DFT results

formula, space group, observed, functional, result
NiPt, Cmmm, "NiPt (P4/mmm): formation enthalpy = -19 kJ/mol (298 K, calorimetry); Pt0.5Ni0.5 (alloy, disordered fcc, Fm-3m): Sommerfeld coefficient = 12.81 mJ/(mol K²) (polycrystal, disordered, low-temperature specific heat)", r2SCAN meta-GGA, E_hull 105 meV atom⁻¹; cohesive energy 5.19 eV/atom; D(E_F) 1.09 per eV per atom; unenhanced Sommerfeld coefficient γ 5.14 mJ/(mol K²); crystal density 15.86 g/cm3; formation energy with SOC -0.021 eV/atom
Zr2V4Fe3C3, C2/c, -, r2SCAN meta-GGA, E_hull 48 meV atom⁻¹; cohesive energy 6.06 eV/atom; D(E_F) 0.59 per eV per atom; unenhanced Sommerfeld coefficient γ 16.6 mJ/(mol K²); crystal density 6.60 g/cm3
Mg2NiSn, P6_3/mmc, -, r2SCAN meta-GGA, E_hull 31 meV atom⁻¹; cohesive energy 3.05 eV/atom; D(E_F) 0.28 per eV per atom; unenhanced Sommerfeld coefficient γ 2.60 mJ/(mol K²); crystal density 5.17 g/cm3; formation energy with SOC -0.216 eV/atom
Ba8InSn2, C2/m, -, r2SCAN meta-GGA, E_hull 38 meV atom⁻¹; cohesive energy 2.80 eV/atom; D(E_F) 0.32 per eV per atom; unenhanced Sommerfeld coefficient γ 8.4 mJ/(mol K²); crystal density 4.64 g/cm3; formation energy with SOC -0.511 eV/atom
La2Pa2Se7, Imm2, -, r2SCAN+rVV10, E_hull 38 meV atom⁻¹; cohesive energy 5.70 eV/atom; D(E_F) 0.18 per eV per atom; unenhanced Sommerfeld coefficient γ 4.6 mJ/(mol K²); crystal density 7.53 g/cm3; formation energy with SOC -1.963 eV/atom
La6CoIrIn2, I4/mmm, -, r2SCAN meta-GGA, E_hull 106 meV atom⁻¹; cohesive energy 4.44 eV/atom; D(E_F) 0.97 per eV per atom; unenhanced Sommerfeld coefficient γ 22.9 mJ/(mol K²); crystal density 6.76 g/cm3; formation energy with SOC -0.415 eV/atom
Ti13S24, P-1, -, r2SCAN meta-GGA, E_hull 0.0 meV atom⁻¹; cohesive energy 5.10 eV/atom; D(E_F) 0.40 per eV per atom; unenhanced Sommerfeld coefficient γ 34.8 mJ/(mol K²); crystal density 3.24 g/cm3
YMn2Si3, Cmcm, -, r2SCAN meta-GGA, E_hull 72 meV atom⁻¹; cohesive energy 4.56 eV/atom; D(E_F) 0.33 per eV per atom; unenhanced Sommerfeld coefficient γ 4.62 mJ/(mol K²); crystal density 5.18 g/cm3
Ba3Sr6In, P2_1/m, -, r2SCAN meta-GGA, E_hull 73 meV atom⁻¹; cohesive energy 2.00 eV/atom; D(E_F) 0.58 per eV per atom; unenhanced Sommerfeld coefficient γ 13.6 mJ/(mol K²); crystal density 3.17 g/cm3
Ce4SnSe3, I4/mmm, -, r2SCAN+rVV10, E_hull 0.0 meV atom⁻¹; cohesive energy 5.43 eV/atom; D(E_F) 0.57 per eV per atom; unenhanced Sommerfeld coefficient γ 10.72 mJ/(mol K²); crystal density 6.56 g/cm3
YPt2Cu3, Imm2, -, r2SCAN meta-GGA, E_hull 21 meV atom⁻¹; cohesive energy 5.11 eV/atom; D(E_F) 0.22 per eV per atom; unenhanced Sommerfeld coefficient γ 3.06 mJ/(mol K²); crystal density 11.73 g/cm3; formation energy with SOC -0.572 eV/atom
Hf8Pd3Ag, P4/mmm, -, r2SCAN meta-GGA, E_hull 2 meV atom⁻¹; cohesive energy 5.92 eV/atom; D(E_F) 0.54 per eV per atom; unenhanced Sommerfeld coefficient γ 15.4 mJ/(mol K²); crystal density 13.11 g/cm3; formation energy with SOC -0.411 eV/atom